Simulation summary

Calculations on CdTe, doped with 10^17.5 cm⁻³ P, grown at 480 °C with anion share 0.3 with VASP (PBEsol with hybrid band edges) (remark: in holes, at the solubility limit) yield a log₁₀(doping limit/cm⁻³) of 16.53. Calculations on YbAuHg in P-62m with DFT-PBEsol yield a mean linear thermal expansion coefficient at room temperature (full QHA, PBEsol) of 19.3 10⁻⁶/K and a magnitude ratio of negative to positive mode contributions to the CTE at room temperature (PBEsol) of 4 %. Calculations on Sc(IO3)3 in R-3 with r2SCAN+rVV10 yield a mean atomic volume of 14.6 Å^3/atom. Experiment gives it a volume of 14.67 Å³/atom (diffraction). With DFT-PBE, we obtain for RbTlO2 in R-3m a shear modulus of 22 GPa and a Young modulus of 60 GPa. Calculations on CuScS2 in P3m1 with DFT-r2SCAN yield a density of 3.95 g/cm³ and an E_compound − E_competing phases of -32 meV atom⁻¹. With DFT-HSE06, we obtain for Li2SiP2 in Cc a computed energy gap of 2.37 eV. Calculations on TiN/1.8 nm HfO2/0.7 nm SiO2 (cap plane: 1 Al + 2 Zr, O-plane vacancies: 3, contact-plane vacancies: 4) with Tsu-Esaki tunnelling with the PBEsol/HSE06 barrier and PBEsol band mass yield a base-10 logarithm of the gate leakage current density of -3.94 A/cm². With r2SCAN+rVV10, we obtain for BiSnTe4 in P-3m1 a mean atomic volume of 33.7 Å^3/atom. Calculations on KCa4Ta3S12 in I-42d with r2SCAN with independent particles and HSE06's gap, at long wavelengths yield a long-wavelength birefringence in the independent-particle approximation of 0.048 and a zero-frequency IPA refractive index n(0) of 2.21. Calculations on PbAs2O6 in P-31m with PET-OMAD-S (machine-learned potential) yield a single-crystal elastic constant C44 of 42.01 GPa, a Poisson's ratio (Voigt–Reuss–Hill average) of 0.299, a polycrystalline P-wave velocity of 5.425 km/s, an isotropic aggregate V_S of 2.905 km/s and an elastic Debye temperature θ_D of 411.2 K. Calculations on Ni2PdO3 in P-3m1 with DFT-r2SCAN yield an E_f of -0.81 eV atom⁻¹. With r2SCAN, for the best-conducting or the mean polarisation, we obtain for LiZn2Ga in Fm-3m (remark: above a zero of ε1 at 1.46 eV that is too damped to count) a first plasmon energy E_p (best-conducting or mean polarisation) of 13.02 eV. Calculations on wolframite-type NiMoO4 with r2SCAN+U yield a mean atomic volume of 10.6 Å^3/atom. With DFT-r2SCAN, we obtain for Ti6AgZn2 in I4/mmm an E_f of -0.14 eV atom⁻¹. Calculations on TiNbN2 in P-6m2 (on the lattice of TiMoN2) with DFT-PBEsol yield an intrinsic resistivity at 300 K of 26.6 micro-ohm cm. Calculations on GaN (biaxially strained by +0.8% in the (11-20) plane) with DFT-PBEsol (remark: without LO-TO splitting) yield a top zone-centre optical mode of 668 cm-1. As measured, unstrained GaN (P63mc) has a highest zone-centre phonon of 692 cm⁻¹ (300 K, inelastic x-ray scattering). Calculations on AlS4 in I41/amd with r2SCAN+rVV10 yield a net magnetic moment μ of 0.00 μB/atom. With HSEsol, we obtain for RbNaZnS2 in C2/c an E_f of -1.14 eV atom⁻¹. With DFT-PBE, we obtain for MgAu2Al in Fm-3m a net magnetic moment μ of 0.00 μB/atom. With PBE+D3(BJ), we obtain for In3GaSe3S in P3m1 (+3% biaxial strain parallel to (0001), zero out-of-plane strain) a lowest Γ-point phonon frequency excluding acoustic modes (imaginary reported as negative) of 17.09 cm-1. With PET-OMAD-S (machine-learned potential), we obtain for Cs4Tl3InI8 in P-3m1 an elastic Debye temperature θ_D of 85.01 K. With rev-vdW-DF2, we obtain for Tl3BO3 in P-62m a net magnetic moment μ of 0.00 μB/atom. Calculations on LiSc2O3 in P-3m1 with DFT-PBEsol yield a density of 3.91 g/cm³ and a total DOS at the Fermi energy of 0.22 per eV per atom. With r2SCAN+rVV10, we obtain for Sr2(CN2)F2 in P-3m1 an E_f of -2.41 eV atom⁻¹. Calculations on MnSb2Te4 in R-3m with r2SCAN+rVV10 yield a density of 6.29 g/cm³, an E_compound − E_competing phases of 4 meV atom⁻¹ and a cohesive energy E_c of 2.97 eV atom⁻¹. Calculations on TlSn2Se2Cl in Pmn21 with DFT-r2SCAN yield a m_e* of 0.22 m_e. Calculations on TaNb2S6 in R-3m with r2SCAN+D3 yield a density of 5.30 g/cm³, an E_compound − E_competing phases of 38 meV atom⁻¹ and a total DOS at the Fermi energy of 0.59 per eV per atom. Calculations on BaBeSi2O6 in P21 with DFT-r2SCAN yield an E_compound − E_competing phases of 24 meV atom⁻¹. With WC, we obtain for delafossite CuAlO2 in R-3m (biaxially strained by -1% in the (0001) plane) a computed minimum vertical band gap of 2.526 eV. With DFT-HSE06, we obtain for InCl3 in R-3c a computed energy gap of 3.41 eV. With SevenNet-0 (machine-learned potential), we obtain for NbRuAl2 in I-4m2 a single-crystal elastic constant C11 of 162.9 GPa, a single-crystal elastic constant C12 of 203.3 GPa, a single-crystal elastic constant C13 of 158.9 GPa, a single-crystal elastic constant C33 of 239.7 GPa and a single-crystal elastic constant C44 of 28.93 GPa. With DFT-r2SCAN, we obtain for InSn2I4Cl in I4/mcm a density of 5.21 g/cm³, an E_compound − E_competing phases of 31 meV atom⁻¹ and a cohesive energy E_c of 2.53 eV atom⁻¹.